TlPb2S2F in P3m1; r²SCAN with spin-orbit coupling; VB-edge spin splitting Δv from r2SCAN: 23 meV; Rashba parameter at the VBM (r2SCAN): 0.60 eV Å; r²SCAN VB-edge uniaxial spin fraction: 50 %; CBM spin splitting (r2SCAN): 29 meV; Rashba parameter at the conduction band minimum (r2SCAN): 0.48 eV Å
Si4B2As4O17 in Cm; HSE06; calculated smallest direct gap: 5.40 eV
Hg4SiO4 in I41/a; r²SCAN, averaged at 300 K; average hole effective mass: 1.44 m_0
TiGeO4 in P21/c, under uniaxial strain of -4.5% in the [100] direction, other dimensions fixed; PET-MAD-S 1.6+D3(BJ) (machine-learned potential); E_strained − E_unstrained: 25.39 meV/atom; longitudinal stress in uniaxial tension (+) or compression (−): -18.76 GPa
CoSn(BO3)2 in R-3; r²SCAN+rVV10; ρ: 5.15 g cm⁻³; E_hull (compound itself excluded from the hull): -6 meV/atom; atomization energy per atom: 5.97 eV/atom
smithsonite (ZnCO3) in R-3c; MACE-MPA-0+D3(BJ) (machine-learned potential); average volume per atom: 9.7 Å^3/atom [observed: volume = 9.39 Å³/atom (diffraction)]
KBiO2 in C2/c; HSE06; calculated smallest direct gap: 2.87 eV; ρ: 5.90 g cm⁻³; E_hull (compound itself excluded from the hull): -37 meV/atom
BiSbTe3 in C2/m, sheet, 1 layer; r²SCAN+rVV10; surface ionization potential: 5.26 eV
KNaAl2Si2O8 in P-4; a learned potential, harmonic, on a structure that the potential relaxed and DFT didn't; wavenumber of the lowest-lying q = 0 optical phonon computed with an ML potential (negative for an unstable mode): 19 cm⁻¹; MLIP highest zone-center phonon frequency without the non-analytical correction: 1096 cm⁻¹; phonon ω_min over cell-doubling q (ML potential, < 0 if imaginary): -49 cm⁻¹; frequency of the most unstable phonon mode with a machine-learned interatomic potential (negative, or 0 if all modes are stable): -49 cm⁻¹; MLIP maximum phonon frequency: 1125 cm⁻¹
Ta4FeP in I422; r2SCAN; E_hull (compound itself excluded from the hull): -32 meV/atom; total DOS at the Fermi energy: 0.37 per eV per atom
O3-type sodium cobalt oxide, biaxial ε∥ = +1%, (0001) plane; r2SCAN; average volume per atom: 9.4 Å^3/atom
Al2Zr3Te8Cl2 in P-3m1; r2SCAN; average volume per atom: 33.1 Å^3/atom
SrCaHg6 in P-6m2; PBEsol, Reuss's bound at 300 K; BR (300 K, PBEsol): 38.1 GPa
YSn4O(PO4)3 in P63; HSE06; calculated smallest direct gap: 4.38 eV
AgZn4Al in Cmmm; the learned potential PET-MAD, at its own relaxed structure and not DFT's; volume V after geometry optimisation with a machine-learned force field: 14.99 Å^3/atom; MLIP formation energy (MLIP-relaxed structures): 0.006 eV/atom; ML-potential decomposition energy (negative if stable, all structures relaxed with the same potential): 45 meV/atom
Cs6LiO2 in Cmmm; r2SCAN; maximum local moment m_max: 0.01 μ_B; magnetic polarization J: 0.01 T; absolute spin polarisation at the Fermi level: 12 %
FeIr3 in I4/mmm; r2SCAN; formation enthalpy: -0.10 eV/atom
Sr3O2(O2) in Imm2; r2SCAN; net magnetization: 0.00 Bohr magnetons per atom
hydrogen chloride (HCl) in Cmc21; BSE on r²SCAN; BSE core-exciton binding energy of the first Cl K-edge peak: 4.7 eV
TaMoC2 in P-6m2; WC; density of electronic states g(E) within roughly 0.2 eV on either side of the Fermi level: 0.506 states/eV per atom; ⟨vF⟩: 3.727 10⁵ m/s
LaBiNb2O8 in C2; PBEsol; average volume per atom: 13.3 Å^3/atom
LaPt5 in P6/mmm; r2SCAN; formation enthalpy: -0.83 eV/atom
hexagonal bromide of Millon's base; r²SCAN+D4; formation enthalpy: 0.21 eV/atom [observed: Hg2NBr (phase not stated): formation enthalpy = 15 kcal/mol]
Li2IrGa in F-43m; r2SCAN; average volume per atom: 13.1 Å^3/atom [observed: Li2IrGa (Fm-3m): volume = 13.77 Å³/atom (diffraction)]